According to r²SCAN, HfTiV (space group Imma) has a mass density of 8.44 g/cm³, an energy relative to the most stable decomposition products of 96 meV per atom, an E_coh per atom of 5.15 eV/atom and a DOS at the Fermi level of 1.32 per eV per atom.
According to r²SCAN, Ca4MgSi2N6 (space group C2/m) has a mass density of 3.07 g/cm³ and an E_coh per atom of 5.03 eV/atom.
At the GGA-PBEsol level, SrAgTeF (space group P4/nmm) (remark: doubtful) shows a mass density of 6.500 g/cm³ and a c-axis lattice parameter of 9.465 Å. Experimentally, SrAgTeF (P4/nmm) has c = 9.595 Å.
At the r²SCAN level, YCoP (space group I4_1md) (NM calculation) shows a mass density of 5.96 g/cm³, an E_coh per atom of 5.16 eV/atom and a DOS at the Fermi level of 0.799 per eV per atom.
At the r²SCAN level, Li5Mn2CuP4 (space group I-4) shows a mass density of 2.96 g/cm³, an E_coh per atom of 3.27 eV/atom and a DOS at the Fermi level of 0.225 per eV per atom.
At the r2SCAN+rVV10 level, Na2CdCl4 (space group Pbam) shows a mass density of 3.10 g/cm³, an energy relative to the most stable decomposition products of 3 meV per atom and an E_coh per atom of 3.10 eV/atom.
At the r2SCAN+rVV10 level, Zn(OH)F (space group Pnma) shows a mass density of 4.59 g/cm³, an energy relative to the most stable decomposition products of 28 meV per atom and an E_coh per atom of 3.76 eV/atom.
At the GGA-PBE level, KMnFeF6 (space group F-43m) shows a mass density of 3.27 g/cm³, an energy relative to the most stable decomposition products of -15 meV per atom and an E_coh per atom of 4.29 eV/atom.
At the r²SCAN level, LiEuN (space group P4_2/mmc) shows a mass density of 5.82 g/cm³, an energy relative to the most stable decomposition products of 11 meV per atom, an E_coh per atom of 3.62 eV/atom and a DOS at the Fermi level of 0.25 per eV per atom.
According to r2SCAN+rVV10, Th3U2Sb4 (space group P63/mcm) has a mass density of 10.86 g/cm³, an energy relative to the most stable decomposition products of 67 meV per atom and an E_coh per atom of 5.50 eV/atom.
According to r2SCAN+U+rVV10, MoCl3 (space group P6_3/mcm) has a mass density of 3.29 g/cm³. Experiment gives MoCl3 (phase not stated) a density of 3.74 g/cm³.
At the r²SCAN level, LiGeBr3 (space group P1) shows a mass density of 3.59 g/cm³, an energy relative to the most stable decomposition products of 33 meV per atom and an E_coh per atom of 2.91 eV/atom.